Simulation summary

With r2SCAN+rVV10, we obtain for LiAl7As6S2 (No. 115) a bulk modulus of 68 GPa.
Calculations on VWB2 (Amm2) with G0W0@r2SCAN yield a lifetime of electrons at 2 eV by G0W0 of 5.44 fs, an inelastic mean free path of electrons at 2 eV by G0W0 of 1.7 nm, an inelastic mean free path of electrons at 5 eV by G0W0 of 0.6 nm, a lifetime of holes at 2 eV by G0W0 of 9.7 fs and an inelastic mean free path of holes at 2 eV by G0W0 of 4.4 nm.
Calculations on LaHfN2 (No. 166) with r2SCAN+SOC yield a volume of 14.3 Å³ per atom.
With r²SCAN, we obtain for Na3LuCl6 (No. 146) a lowest optical phonon at the zone centre (negative if imaginary) of 79.20 cm⁻¹.
Calculations on an Au-site vacancy (VAu) in Ba4AgAuO6 (No. 63) (at the defect's most favorable μ limit) with r2SCAN with HSE06 band edges yield a formation energy with Fermi level at valence band top (charge +3) of 2.37 eV, a formation energy with Fermi level at valence band top (charge +2) of 1.78 eV, a formation energy with Fermi level at valence band top (charge +1) of 2.07 eV, a formation energy with Fermi level at valence band top (charge 0) of 2.51 eV, a formation energy with Fermi level at valence band top (charge -1) of 3.47 eV and a formation energy with Fermi level at valence band top (charge -2) of 4.97 eV.
With r²SCAN, we obtain for FeCo5 (No. 65) a mean Bader charge (Fe) of 0.29 e and a mean Bader charge (Co) of -0.06 e.
With r2SCAN + SOC, we obtain for electron carriers in BaSr2Si3O9 (No. 2) a Seebeck coefficient at 900 K (doping 1e+18 per cm³) of -535 μV/K, a Seebeck coefficient at 900 K (doping 1e+19 per cm³) of -338 μV/K and a Seebeck coefficient at 900 K (doping 1e+20 per cm³) of -156 μV/K.
Calculations on Ti6NbIr5 (No. 65) with r²SCAN yield a width of hyperbolic range of 0.00 eV and a mean interband ε2 from 800 to 2500 nm of 40.
With r²SCAN, we obtain for a neutral Zr-site vacancy (VZr) in MgZrO3 (magnesium zirconium trioxide) (No. 148) (Zr-rich regime) a formation energy of 14.73 eV.
Calculations on AgNI (No. 14) with r2SCAN+rVV10 yield a formation energy of -0.17 eV per atom.
With GGA-PBEsol, we obtain for rock-salt SnTe (Fm-3m) (+2% biaxial strain in the (111) plane, other dimensions held) (remark: doubtful: the k-mesh, or the interpolation on it, may be too coarse) a lowest optical phonon at the zone centre (negative if imaginary) of -40.09 cm⁻¹.
With r2SCAN+U, we obtain for La2CoSnO6 (C2/m) a net magnetic moment of 0.00 μB per atom.
Calculations on K2NaBi (F-43m) with GGA-PBEsol yield a bulk modulus of 15 GPa.
With r²SCAN, we obtain for Ba7Cl2F12 (P-6) an elastic constant (C11) of 93.6 GPa, an elastic constant (C12) of 45.6 GPa, an elastic constant (C13) of 39.5 GPa, an elastic constant (C33) of 89.4 GPa and an elastic constant (C44) of 24.7 GPa.
With mBEEF, we obtain for NbMoAl6 (P4/mmm) (-1.5% uniaxial strain along [001]) a computed band gap of 0.00 eV.
Calculations on Mn2ThO6 (No. 162) with a Pourbaix diagram (r2SCAN+U, with tabulated energies of ions and oxides) yield a largest share of its atoms other than O and H that dissolve or leave as gas at pH 14 from 0.6 to 1.5 V of 67 %, a volume of the solids with oxygen that it turns into where it is least stable at pH 14 from 0.6 to 1.5 V, over its own of 0.40 and a largest driving force to decompose in water at pH 14 from 0.6 to 1.5 V of 0.11 eV per atom.
Measurements on MoO2 (P21/c) find a formation enthalpy of -583.7 kJ/mol (298 K, nonstoichiometric compound). With GGA-PBEsol, we obtain for distorted rutile molybdenum(IV) oxide a formation energy of -2.02 eV per atom.
With B3PW91, we obtain for In4Ga2Se5S (P3m1) (-2.4% uniaxial strain along [1-100]) a computed smallest direct gap of 1.720 eV.
Calculations on CrHfF6 (No. 139) with r2SCAN+U (remark: has imaginary modes; without LO-TO splitting) yield a highest zone-center phonon frequency of 662 cm⁻¹.
Calculations on holes in Y2Ti2O5Se2 (I4/mmm) with r2SCAN + SOC (remark: The undoped crystal's own electrons and holes change the coefficient by 10 μV/K or more up to 10¹⁹ per cm³ at 600 K and up to 10²⁰ at 900 K, and the second set's often at heavier doping and lower temperature too. Those values, of which some even have their sign reversed, hang on the gap, and on giving electrons and holes the same relaxation time. r2SCAN usually makes a gap too narrow. HSE06 gives these bands a gap of 1.13 eV) yield a highest power factor over relaxation time (300 K) of 4.9 ×10¹⁰ W/(m K² s), a highest power factor over relaxation time (600 K) of 15 ×10¹⁰ W/(m K² s) and a highest power factor over relaxation time (900 K) of 27 ×10¹⁰ W/(m K² s).
Calculations on InAlS3 (No. 36) with r2SCAN+rVV10 yield a nearest neighbours (In–S) of 2.39 Å and a nearest neighbours (Al–S) of 2.40 Å.
Calculations on OsRuFe2P8 (No. 12) with RPA@r2SCAN yield a formation energy of -0.53 eV per atom.
With r²SCAN, we obtain for La3Mg3Pd2Pt (P-62m) a shear modulus of 21.7 GPa, a Young's modulus of 58.8 GPa, a Poisson ratio of 0.35, a density of 6.94 g/cm³, a hydrostatic bulk modulus of 65.8 GPa and a universal anisotropy index of 0.39.
Calculations on K2TiP2 (No. 72) with r2SCAN+rVV10 yield a formation energy of -0.82 eV per atom.